compound & symmetry & theory & result & experiment \\
\hline
Sc4Si3 & I-43d & DFT (r2SCAN) & real part of the dielectric constant at a wavelength of 633 nm 2.4; ε″(633 nm) 17 & - \\
K2Cu2Br5 & Ima2 & r2SCAN+rVV10 & d ln μ/d ln V of the magnetic moment μ 0.31; bulk modulus under hydrostatic loading 25.5 GPa & - \\
Rb2ZrAs2S6 & P-3 & r2SCAN + SOC & spin splitting of the valence band 0.00 meV; linear spin-splitting coefficient for holes 0.00 eV Å; spin splitting ΔCB 0.00 meV; linear spin-splitting coefficient of the conduction band 0.00 eV Å & - \\
hexagonal close-packed lutecium & - & DFT (r2SCAN) & shear modulus 36.5 GPa; elastic modulus 87.5 GPa; Poisson's ratio (μ) 0.20; mass density 9.92 g cm⁻³; bulk modulus under hydrostatic loading 48.4 GPa; universal anisotropy factor AU 0.07 & shear modulus = 27.2 GPa (hcp, 300 K), Young's modulus = 68.6 GPa (CRC handbook value), Poisson's ratio = 0.261 (hcp), density = 9.84 g/cm³ (hexagonal, 298 K), bulk modulus = 47.6 GPa (hcp, 300 K) \\